Rubidium
Ionization energy: 4.18 eV

Mercury
Ionization energy: 10.44 eV

Radon
Ionization energy: 10.75 eV

Plutonium
Ionization energy: 6.03 eV

Oxygen
Ionization energy: 13.62 eV

Iodine
Ionization energy: 10.45 eV